Calculated properties

Within DFT (r2SCAN), ZrCd$_{3}$ (Pm$\bar{3}$m) is found to have a density of 8.42 g/cc, an E$_{hull}$ (compound itself excluded from the hull) of -19 meV atom⁻¹, a cohesive energy E$_{c}$ of 2.36 eV/atom and a Fermi-level density of states of 0.73 per eV per atom.
Within r²SCAN, for the best-conducting or the mean polarisation, Na$_{5}$Sn (F$\bar{4}$3m) (remark: above a zero of ε1 at 0.66 eV that is too damped to count) is found to have a ħω_p of the lowest plasmon (most conductive polarisation or polarisation average) of 8.29 eV.
Within r²SCAN+rVV10, zinc-blende mercury selenide is found to have a V/N of 29 Å^3/atom. Experiment gives it a volume of 27.98 Å³/atom (diffraction).
defect chalcopyrite HgAl$_{2}$Te$_{4}$ was studied in PBEsol+D3(BJ), where its V/N equals 30 Å^3/atom.
NbMo$_{2}$N (P4/nmm) was studied in DFT (r2SCAN), where its formation energy equals -0.7 eV/atom.
Within r²SCAN+rVV10, KCdP (P6$_{3}$/mmc) is found to have a total magnetic moment per atom of 0.0 Bohr magnetons per atom.
Within r²SCAN+D3(BJ), Hg$_{2}$ZnSe$_{3}$ (P3m1) is found to have a theoretical energy gap of 0.0 eV.
Lu3Ir7B2 (R-3m) was studied in DFT (r2SCAN), where its V/N equals 15 Å^3/atom.
Within PBE0@PBE, a sheet of Sn2SSe (Pmc21) (1 layer) is found to have a theoretical lowest direct bandgap of 2.399 eV.
D022 vanadium trialuminide (I4/mmm) (+4.5% uniaxial strain along [110], other dimensions held) was studied in DFT (LDA), where its avg. Fermi velocity v$_{F}$ equals 2.079 10⁵ m/s, its strain energy E$_{s}$ equals 25.20 meV atom⁻¹ and its uniaxial tensile stress (negative in compression) equals 12.03 GPa.
calcium hafnate (Imma) was studied in DFT (r2SCAN), where its V/N equals 13 Å^3/atom.
YThFe$_{4}$Ge$_{4}$ (P4/mmm) was studied in DFT-PBEsol, where its total magnetic moment per atom equals 0.0 Bohr magnetons per atom.
Zr$_{2}$TaC$_{2}$N (P$\bar{3}$m1) was studied in SevenNet-l3i5 (machine-learned potential), where its C44 equals 147.8 GPa, its isotropic Poisson ratio (VRH) equals 0.278, its polycrystalline longitudinal sound velocity equals 6.856 km/s, its speed of sound (shear waves, polycrystal) equals 3.801 km/s and its Debye temperature from elastic constants equals 547.8 K.
NaO$_{3}$Br (R3m) was studied in DFT-PBE, where its theoretical energy gap equals 3.5 eV. In the lab, NaO3Br (P213) shows an optical gap of 4.85 eV (single crystal, fundamental absorption, indirect transitions, optical absorption).
Y3Cu3O8 (Cm) was studied in DFT (r2SCAN), where its largest atomic magnetic moment equals 0.56 μB, its saturation magnetization equals 0.00 T and its absolute DOS spin polarization at E$_{F}$ equals 100 %.
Within DFT (LDA), antifluorite lithium oxide (+2% biaxial strain in the (001) plane) is found to have a hole conductivity effective mass (directional harmonic mean) of 1.300 m_e, a strain energy E$_{s}$ of 4.020 meV atom⁻¹ and a mean biaxial stress (tension positive) of 4.654 GPa.
Within PET-MAD, by classical dynamics, ScHfF$_{7}$ (P4$_{2}$mc) (element: F, temperature: 800, vacancies: 0) is found to have a log₁₀ σ$_{ion}$ of F (value or upper limit, 800 K, perfect crystal, uMLIP-MD) of -0.93 S/cm.
Within PW91, Lu (P63/mmc) is found to have an electronic density of states near the Fermi level (within about 0.2 eV) of 1.635 states/eV per atom and an avg. Fermi velocity v$_{F}$ of 3.156 10⁵ m/s.
MgHf2RuRh2 (P4/mmm) was studied in DFT-PBEsol, where its ρ(300 K) equals 22 μΩ-cm.
LuAu$_{2}$Zn (R$\bar{3}$m) was studied in DFT (r2SCAN), where its V/N equals 19 Å^3/atom.
Within DFT (r2SCAN), HfNb$_{2}$C$_{3}$ (P$\bar{3}$m1) is found to have a density of 9.52 g/cc, an E$_{hull}$ (compound itself excluded from the hull) of -3 meV atom⁻¹, a cohesive energy E$_{c}$ of 7.81 eV/atom and a Fermi-level density of states of 0.25 per eV per atom.
NbP$_{3}$O$_{10}$ (P1) was studied in DFT (r2SCAN), where its density equals 2.68 g/cc and its cohesive energy E$_{c}$ equals 5.55 eV/atom.
Pb$_{3}$I$_{2}$Br$_{4}$ (P$\bar{3}$m1) was studied in r²SCAN, of the electrons alone, at long wavelengths, where its birefringence Δn equals 0.302 and its real part of the refractive index equals 2.203.
Within DFT-PBEsol, InAlP$_{2}$ (P3m1) (-4.5% biaxial strain in the (0001) plane) is found to have an electron band mass of 0.36 m_e.